Calculations on Hf5Nb3N8 (space group P2/m) (-0.5% uniaxial strain along [100]) with GGA-PBE yield a mean atomic volume of 11.4 Å³/atom.

Calculations on cubic ILi (space group Pm-3m) with DFT-LDA yield a mean atomic volume of 26.6 Å³/atom. Experimentally, ILi (Fm-3m) has a volume of 27.00 Å³/atom (diffraction).

With r²SCAN, we obtain for tetragonal AsLiMg (space group P4/nmm) a mean atomic volume of 19.9 Å³/atom.

Calculations on cubic AgCsTe (space group P2_13) with r²SCAN+rVV10 yield a mean atomic volume of 36.9 Å³/atom.

With DFT-LDA, we obtain for γ-CMo (space group P-6m2) a mean atomic volume of 10.0 Å³/atom.

Calculations on tetragonal NaO6W2 (space group I4/mmm) with GGA-PBEsol yield a mean atomic volume of 12.5 Å³/atom.

With GGA-PBE, we obtain for tetragonal InNaS2 (space group I4_1/amd) a mean atomic volume of 21.7 Å³/atom. When InNaS2 (R-3m) is measured, the volume is 20.76 Å³/atom (diffraction).

With r²SCAN+D4, we obtain for ZrPtGe (space group Pnma) a mean atomic volume of 17.0 Å³/atom. In experiments on it, the volume is 16.91 Å³/atom (295 K, diffraction).